Simulation summary

Ti2SiAsTe2 [P-4m2]
functional: HSE06+D3(BJ)
remark: without LO-TO splitting
highest zone-center phonon frequency: 379 cm-1

InAlO2 [R-3m]
functional: DFT-r2SCAN
remark: without LO-TO splitting
highest zone-center phonon frequency: 685 cm-1

Ca6S5Se [C2/m], at a pressure of 6 GPa
functional: DFT-r2SCAN
remark: without LO-TO splitting
highest zone-center phonon frequency: 302 cm-1

corundum V2O3 [R-3c], -2% biaxial strain in the (10-10) plane
functional: DFT-r2SCAN
remark: doubtful; without LO-TO splitting
highest zone-center phonon frequency: 584 cm-1

wurtzite BP [P6_3mc], uniaxial strain ∥ [11-20]: +0.8%
functional: GFN1-xTB (tight binding)
remark: without LO-TO splitting
highest zone-center phonon frequency: 786 cm-1
observed: unstrained BP (zinc blende, F-43m): highest zone-centre phonon 794 cm⁻¹ (300 K, Raman scattering)

GaAlSe2 [P-6m2]
functional: vdW-DF2
remark: without LO-TO splitting
highest zone-center phonon frequency: 425 cm-1

MgZr2Pt [P4mm]
functional: PET-OMAD-S (machine-learned potential)
remark: without LO-TO splitting
highest zone-center phonon frequency: 283 cm-1

MgZn2O3 [P3m1]
functional: DFT-PBEsol
remark: without LO-TO splitting
highest zone-center phonon frequency: 583 cm-1

Li2SeO4·H2O [P2_1]
functional: DFT-r2SCAN
remark: without LO-TO splitting
highest zone-center phonon frequency: 3670 cm-1

Pb2SnSe3 [Imm2]
functional: DFT-PBEsol
remark: without LO-TO splitting
highest zone-center phonon frequency: 126 cm-1

Ca3AuN [Pm-3m]
functional: DFT-r2SCAN
remark: without LO-TO splitting
highest zone-center phonon frequency: 331 cm-1

Sr2PbO4 [I4/mmm]
functional: DFT-PBEsol
remark: without LO-TO splitting
highest zone-center phonon frequency: 631 cm-1

Nb3Cu2Al [P4/mmm]
functional: PET-OMat-S (machine-learned potential)
remark: without LO-TO splitting
highest zone-center phonon frequency: 311 cm-1

Pd4Al3Ga3 [Pm], Pm order with 61% unlike pairs
functional: PET-OMAD-S (machine-learned potential)
remark: without LO-TO splitting
highest zone-center phonon frequency: 329 cm-1

huntite-type YGa3(BO3)4 [R32]
functional: DFT-r2SCAN
remark: without LO-TO splitting
highest zone-center phonon frequency: 1325 cm-1
observed: highest zone-centre phonon 1330 cm⁻¹ (powder, IR absorption in KBr)

HfNb2N [P4/nmm]
functional: DFT-HSE06
remark: without LO-TO splitting
highest zone-center phonon frequency: 545 cm-1